- MnSb$_2$O$_4$ (P4$_2$/mbc, #135): r2SCAN+U sizes of spin moments (with spin-orbit coupling, Mn) 4.21 μB
- Ru$_2$InP (Pmmn, #59): DFT (r2SCAN) elastic constant (C44) 72.1 GPa, elastic constant (C55) 47.1 GPa, elastic constant (C66) 87.0 GPa
- CSi$_3$ (P-6m2, #187), biaxially strained by +1.5% in the (0001) plane: PET-OMat-S (machine-learned potential) lowest optical phonon at the zone centre (negative if imaginary) 80.50 cm⁻¹
- In$_7$GaAs$_6$Sb$_2$ (Pm, #6), neutral oxygen interstitial defect (O$_{\mathrm{i}}$), 32-atom supercell, elemental reference states: MACE-MPA-0+D3(BJ) (machine-learned potential) defect formation energy -1.30 eV
- VW3Mo4 (Pmmm): DFT (r2SCAN) (remark: metallic, and in good metals electrons carry most of the heat) bulk over shear modulus 2.13, longitudinal sound speed 5.87 km/s, transverse sound speed 3.16 km/s, mean sound speed 3.52 km/s, Debye temperature 421 K, minimum lattice thermal conductivity 1.1 W/(m K)
- Sn$_2$ZnO$_3$ (Pmmn, #59): DFT (LDA) mean electron mass 0.35 electron masses
- Ti$_2$Fe$_3$Si (P6$_3$/mmc, #194): DFT (r2SCAN) resistivity times mean free path along worst axis 31.9 ×10⁻¹⁶ Ω m², spin polarisation of current 54 %
- CuGaSSe (I-42d, #122), disordered solid solution: hybrid DFT (HSE06) calculated band gap with spin-orbit coupling 1.69 eV, calculated gap bowing 0.14 eV [lab value: undoped CuGaSSe (I-42d): optical gap 1.92 eV (temperature not clearly stated, probably 77 K, absorption)]
- MoPd$_3$ (R-3m, #166): DFT (r2SCAN) width of hyperbolic range 0.00 eV, mean interband ε2 from 800 to 2500 nm 55
- theta-TaN (P-6m2), (30-31) surface: DFT (r2SCAN) surface energy 3.22 J/m²
- LaRhIrO$_6$ (P-31c, #163): DFT (r2SCAN) sizes of spin moments (with spin-orbit coupling, Rh) 0.36 μB, sizes of spin moments (with spin-orbit coupling, Ir) 0.80 μB, sizes of spin moments (with spin-orbit coupling, O) 0.16 μB
- K3SbTe3 (R3m): DFT-PBEsol energy of formation -0.71 eV per atom
- LaNi$_2$Al (Pmmn, #59): DFT (r2SCAN) resistivity times mean free path along worst axis 37.0 ×10⁻¹⁶ Ω m²
- Rh$_5$V$_3$O$_{16}$ (Cmmm, #65), double counting: following, bands: pbesol, kelvin: 600: PBEsol+DMFT at 600 K, paramagnetic (remark: with its metals' d counts shifted unequally) mass enhancement by DMFT 1.21, electronic heat capacity coefficient γ by DMFT, per formula unit 19.0 mJ/(mol K²)
- MgZn$_3$O$_4$ (Pm-3m, #221): DFT (r2SCAN) electronic permittivity by r2SCAN 4.30
- MnGeTeO$_6$ (P312, #149): r2SCAN+U and HSE06 (remark: signs depend on the cell's orientation) piezoelectric strain coefficient (d14) -1.5 pC/N, piezoelectric strain coefficient (d22) -0.1 pC/N
- In$_2$AlP$_2$As (P3m1, #156): LDA+SOC hole mass (harmonic mean over directions) 0.144 m_e
- CsCl-type ZrIr: r2SCAN+rVV10 volume 17.7 Å³ per atom [lab value: volume 18.26 Å³/atom (diffraction)]
- Ti$_2$TaFe$_3$ (P4/mmm, #123): DFT (r2SCAN) nearest neighbours (Ti–Fe) 2.58 Å, nearest neighbours (Ta–Fe) 2.60 Å
- rhombohedral perovskite PrNiO$_3$: r2SCAN+U states at the Fermi level per eV per atom of its element (Pr 5d) 0.008, states at the Fermi level per eV per atom of its element (Ni 3d) 0.18, states at the Fermi level per eV per atom of its element (O 2p) 0.14
- CaHf(BO$_3$)$_2$ (10-14) (R-3, #148): DFT (r2SCAN) surface energy 0.98 J/m²
- MgAg$_{14}$Sb (Amm2, #38): DFT (r2SCAN) mean Bader charge (Mg) 1.57 e, mean Bader charge (Ag) -0.09 e, mean Bader charge (Sb) -0.30 e
- ZnMnCr$_2$F$_8$ (C2/m, #12): r2SCAN+U rms displacement at 298 K (Zn, a) 0.091 Å, rms displacement at 298 K (Zn, b) 0.103 Å, rms displacement at 298 K (Zn, c) 0.087 Å, rms displacement at 298 K (Mn, a) 0.090 Å, rms displacement at 298 K (Mn, b) 0.113 Å, rms displacement at 298 K (Mn, c) 0.088 Å
- Ag$_2$CdSiTeSe$_3$ (Cm, #8), electron transport: HSE06 with spin–orbit coupling Seebeck coefficient at 300 K (doping 1e+18 per cm³) -243 μV/K, Seebeck coefficient at 300 K (doping 1e+19 per cm³) -87 μV/K, Seebeck coefficient at 300 K (doping 1e+20 per cm³) -24 μV/K